TiNbAl2 in #119 by r2SCAN => Im ε_inter at ħω = 0.5 eV 42, Im ε_inter at ħω = 0.75 eV 31, Im ε_inter at ħω = 1 eV 30, Im ε_inter at ħω = 1.25 eV 27, Im ε_inter at ħω = 1.5 eV 24, Im ε_inter at ħω = 2 eV 19
Ba2Pt3CuGe4 in P-4m2 by r2SCAN => bare intraband plasma frequency ħω_p 4.32 eV, minimum unscreened plasma energy over polarizations 3.29 eV, lowest bulk plasmon energy 12.54 eV, plasmonic quality factor −ε_1/ε_2 at 633 nm 0.55, total solar absorptance of an opaque surface 40 %, fraction of daylight transmitted by a 10-nm-thick film 35 %
La2Ir in #36 by r2SCAN => average volume of lanthanum atoms by Bader partitioning 26.8 Å3, average volume of iridium atoms by Bader partitioning 34.3 Å3
double perovskite Ca2CrSbO6, neutral V_O, lattice site 4e, (x, y, z) = (0.34, 0.03, 0.25), at the O-rich chemical potential by r2SCAN+U => E_form 4.63 eV
Ba4Pt3O9 in #1 by r2SCAN + spin-orbit coupling => E_g (r2SCAN+SOC) 2.00 eV
cobalt antimonate in #162 by HSE06 => calculated band gap 2.64 eV; vs observed: CoSb2O6 (P42/mnm): optical gap = 1.82 eV (powder, UV-visible spectroscopy)
BaCa2Pd2 in C2/m by r2SCAN => colour parameter L* 73, CIE a* 4, CIE b* 6, CIELAB chroma C* 7
SrCaTi2O6 in #26, (010) surface plane, top layer 2 O, then O by r2SCAN => direction-averaged surface stress (tensile positive) 1.0 N/m
Mg2Ge2As3P in #5 by r2SCAN shifted to the HSE06 gap => calculated blueshift of the absorption onset from the bandgap 0.20 eV, direct-transition absorption onset at α = 10 × 10⁴ cm⁻¹ 2.44 eV, optical absorption coefficient for vertical transitions at a wavelength of 589 nm 2.4 per μm, ideal PCE at 0.5 μm absorber thickness (direct transitions only) 22.5 %
La3Ga2Si3 in Cmcm by r2SCAN => zz component of the Ga electric-field-gradient tensor in its principal axis system -5.01 ×10²¹ V/m², η of the EFG at Ga 0.01, unsigned quadrupole coupling constant (QCC) of Ga 20.7 MHz, maximum gallium nuclear quadrupole resonance (NQR) frequency 10.4 MHz
Ba2PdCuZn6 in #225 by r2SCAN => volume-normalised absorption cross-section of a small spherical particle in water over 400–700 nm 16 μm²/μm³, volume-normalised absorption cross-section of a small spherical particle in water over 700–1350 nm 7.0 μm²/μm³
L12 scandium trialuminide, neutral V_Sc, Sc-rich chemical potentials by r2SCAN => E_form 2.47 eV
Pb2CdSTe2 in #164, (11-20) surface plane, d_slab = 4.3 Å by LDA (remark: doubtful: it includes the strain energy of another functional's geometry) => surface energy γ 0.27 J m-2
Ca4Ni3Zn in #25 by r2SCAN => Im ε_inter at ħω = 0.5 eV 63, Im ε_inter at ħω = 0.75 eV 44, Im ε_inter at ħω = 1 eV 27, Im ε_inter at ħω = 1.25 eV 18, Im ε_inter at ħω = 1.5 eV 17, Im ε_inter at ħω = 2 eV 14
sodium zinc orthosilicate in #7 by r2SCAN => k²_max (thickness-shear mode) 18.0 %, maximum effective transverse piezoelectric stress constant of a clamped thin film 0.99 C/m2, maximum piezoelectric energy-harvesting figure of merit (FOM) 15.9 GPa
InGaBAlP4 in #6, [001] axis strained uniaxially by -3.6% by RS-DDH => calculated band gap 1.16 eV
LiCeO2 in #14 by r2SCAN+U and HSE06 => ε_inf 4.08, lattice contribution to the static dielectric constant 17.2, RI 2.02, double refraction 0.015, below-gap reflectance 0.114, α_e 6.14 Å³ per formula unit
Fe(N2H5)2(SO4)2 in P-1 by r2SCAN+U+rVV10 (remark: One compound that might be among its lowest competing phases, Fe7S8 (from the Materials Project, space group P3_121, with 45 atoms in its primitive cell), went uncalculated, so the energy above the hull may be too low) => convex hull distance ΔE_hull 88 meV per atom
ScMg2Rh5P2 in #127 by r2SCAN => N_3d(E_F) of Sc in states/(eV·Sc atom) 0.40, N_4d(E_F) of Rh in states/(eV·Rh atom) 0.31, N_3p(E_F) of P in states/(eV·P atom) 0.23
CaYPt2 in #38 by PBEsol => lowest zone-center optical phonon frequency (negative if imaginary) 73.41 cm-1
MoMn2C in #62, j: 0.95, double counting: fixed, bands: r2scan, kelvin: 600 by r2SCAN+DMFT at 600 K with J = 0.95 eV and a fixed double counting => share of the density of states projected onto magnetic ions at the poorer gap edge in dynamical mean-field theory (0 if there is no gap or a wide band sets it) 0.00 %
Sr2MgAu2 in #127 by r2SCAN => bare intraband plasma frequency ħω_p 4.22 eV, minimum unscreened plasma energy over polarizations 3.64 eV, lowest bulk plasmon energy 7.66 eV, plasmonic quality factor −ε_1/ε_2 at 633 nm 0.87, total solar absorptance of an opaque surface 33 %, fraction of daylight transmitted by a 10-nm-thick film 39 %
melt-quenched amorphous indium hafnium oxide (Hf/(In+Hf) = 0.11) by r2SCAN with HSE06's shift (remark: a learned potential made the glass) => RI at 633 nm 2.113
Ti5Co6Pd in Cmmm by r2SCAN => density of states at the Fermi level 0.52 per eV per atom